Br1 I3 Ti1 (P2_1/m, monoclinic) by r2SCAN+rVV10 -> V/N 41 Å³ per atom
Au2 Ba3 In7 (R-3m, rhombohedral) by r2SCAN -> number of electrons in occupied 5p states per Ba atom 6.0, centroid of the occupied Ba 5p PDOS (EF = 0) -13.99 eV, number of electrons in occupied 5d states per Au atom 9.7, centroid of the occupied Au 5d PDOS (EF = 0) -4.66 eV, number of electrons in occupied 5s states per In atom 1.3, centroid of the occupied In 5s PDOS (EF = 0) -5.24 eV
Ba2 O6 Ti1 W1 (Fm-3m, cubic) by PBEsol -> frequency of the lowest Γ-point optical mode (negative values denote imaginary frequencies) 124.5 1/cm
β-iron phosphate by r2SCAN+U -> mean combined spin moment of each Fe atom and the polarization it induces 5 μ_B
As2 Sc7 Te2 (Imm2, orthorhombic) by r2SCAN -> C11 148 GPa, C12 59.5 GPa, C13 48.6 GPa, C22 116 GPa, C23 46.0 GPa, C33 144 GPa
iron digermanide (FeGe2) (P4/mmm, tetragonal) by PBEsol -> rigidity modulus 84 GPa, Young's modulus E 210 GPa
Cd4 Mg2 Sr1 (I4/mmm, tetragonal) by r2SCAN -> ħω_p 4.95 eV, Fermi velocity vF (rms) 9.33 ×10⁵ m/s, ρλ 19.4 ×10⁻¹⁶ Ω m², min. plasma freq. 4.76 eV, ħω_p (max) 5.31 eV, electrical resistivity times electron mean free path (ρ·λ) for transport along the best axis 17.6 ×10⁻¹⁶ Ω m²
ZrN/Cd2SeTe(001) contact by r2SCAN with HSE06 band edges (remark: this method failed a lab check: a barrier's change between two contacts on one III–V crystal; this method failed a lab check: a barrier's change between two nitrides or other such compounds on Si or Ge) -> Ec − EF at the interface 0.32 eV, EF − Ev at the interface 0.78 eV
ordered W0.5Mo0.5Se2 (Cmm2, orthorhombic) by r2SCAN+rVV10 and r2SCAN -> Frohlich constant for electrons 0.025, electron polaron binding energy 0.87 meV, electron-polaron mass m_pol 0.74 mₑ, hole Fröhlich coupling constant 0.029, hole-polaron binding energy Eb 0.99 meV, m* (hole polaron) 0.97 mₑ
Ag1 Au2 Pt1 Sn6 (P2_1/c, monoclinic) by r2SCAN -> Fermi-level DOS projected onto Pt 5d orbitals (per eV per Pt atom) 0.18, Fermi-level DOS projected onto Ag 4d orbitals (per eV per Ag atom) 0.057, Fermi-level DOS projected onto Au 5d orbitals (per eV per Au atom) 0.083, Fermi-level DOS projected onto Sn 5s orbitals (per eV per Sn atom) 0.069, Fermi-level DOS projected onto Sn 5p orbitals (per eV per Sn atom) 0.41
InSb(110)/ZnAl2O4(110) heterointerface by r2SCAN+rVV10 with HSE06 band edges -> valence band offset Ev(InSb) − Ev(ZnAl2O4) 3.65 eV, conduction band offset Ec(InSb) − Ec(ZnAl2O4) -2.17 eV
B4 V1 Zr2 (Immm, orthorhombic) by SCAN (remark: doubtful: it includes the strain energy of another functional's geometry) -> formation energy per atom -0.7 eV/atom
CH2ClHgN5 (P2_1/c, monoclinic) by r2SCAN+rVV10 -> K0 39 GPa
hexagonal CuI(11-20) on top of BiGaO3(100) by r2SCAN+rVV10 -> W_sep 0.36 J/m2, closest atomic contact across the interface 1.99 Å, interface dipole potential 1.43 eV
Hf3 N1 (R-3c, rhombohedral) by r2SCAN -> Hf–N nearest-neighbor distance 2.23 Å
Cr1 Ni5 Pt6 (Immm, orthorhombic) by r2SCAN -> magnetic moment on the chromium atom -2.94 μ_B
zinc-blende gallium arsenide (F-43m, cubic), vacancy–Be defect pair (Vac_Ga–Be_Ga) by HSE06 (remark: Be_Ga–v_Ga can rearrange into a lower defect) -> net magnetic moment of the defect with charge -2 2 μ_B, net magnetic moment of the defect with charge -3 1 μ_B, net magnetic moment of the defect with charge -4 0 μ_B
Al2 S5 Se1 Zn3 (R3, rhombohedral) by r2SCAN -> Frohlich constant for electrons 0.679, electron polaron binding energy 28 meV, electron-polaron mass m_pol 0.26 mₑ, hole Fröhlich coupling constant 1.86, hole-polaron binding energy Eb 76 meV, m* (hole polaron) 2.3 mₑ
ordered TcSe0.5S1.5 (P-1, triclinic) by r2SCAN+rVV10 -> effective mass of electrons in the layer plane 1.2 mₑ, density of states effective mass for electrons 2.9 mₑ, NC (300 K) 1.2e+20 cm^-3, E_CB2 − E_CB1 0.25 eV, mh* 1.2 mₑ, in-plane hole effective mass 1.3 mₑ
Mg3PdO2(BO3)2 (C2/m), at 300 K by r2SCAN -> a-axis lattice thermal conductivity 13 W/m-K, lattice thermal conductivity along [010] 38 W/m-K, κL,c 24 W/m-K
Cs2 Se2 (Pbam, orthorhombic) by r2SCAN+rVV10 -> hull distance 0.0 meV/atom, cohesive energy 2.92 eV/atom, volumetric mass density 4.75 g cm⁻³
Mn3 Ti1 V1 Zr1 (P4mm, tetragonal) by r2SCAN -> volumetric mass density 6.19 g cm⁻³, energy relative to competing phases 45 meV/atom, cohesive energy 4.24 eV/atom, density of states at the Fermi level 0.78 per eV per atom
H1 Na2 Sb1 Zn1 (P2_1/m, monoclinic) by r2SCAN shifted to the HSE06 gap -> index of refraction for 589 nm light polarized perpendicular to the bc-plane 2.76, refractive index nc at 589 nm 3.72, refractive index nb at 589 nm 3.90
Pd1 Rh1 Ta1 (Cmcm, orthorhombic) by r2SCAN -> V/N 15 Å³ per atom
realgar (tetraarsenic tetrasulfide) by r2SCAN+rVV10 -> V/N 25 Å³ per atom; vs expt.: volume = 24.98 Å³/atom (diffraction)
C1 Hf2 (P-3m1, trigonal), at the lattice parameters of Ta2C by r2SCAN -> K0 262 GPa
Br2 Ga1 I1 (C2/m, monoclinic), under 4 GPa by B3LYP -> theoretical energy gap 4.0 eV
LiTlNpCl6 (P-31c) by r2SCAN+rVV10 -> net magnetization 0.3 μ_B/atom
alpha-iron orthosilicate, u: 10.0, double counting: following, bands: pbesol, kelvin: 600 by PBEsol+DMFT at 600 K with U = 10 eV -> DMFT magnetic-ion character of the band-edge states (lesser of the two edge values, 0 if there is no gap or a broad band defines it) 0.00 %
Au1 Na1 O8 S2 (P2_1/c, monoclinic), electrons as charge carriers by HSE06 + spin-orbit coupling (remark: The electrons are so heavy that they may hop rather than move in bands, which the calculation assumes) -> thermoelectric power (TEP) at 900 K with doping of 1e+18 per cubic centimetre -828 uV/K, thermoelectric power (TEP) at 900 K with doping of 1e+19 per cubic centimetre -629 uV/K, thermoelectric power (TEP) at 900 K with doping of 1e+20 per cubic centimetre -430 uV/K, thermoelectric power (TEP) at 900 K with doping of 1e+21 per cubic centimetre -225 uV/K
Pb4 Se3 Te2 Zn1 (Cm, monoclinic) by r2SCAN -> V/N 31 Å³ per atom
Np5 P1 S4 (I4/m, tetragonal) by r2SCAN -> density of states at the Fermi level with spin-orbit coupling 0.61 per eV per atom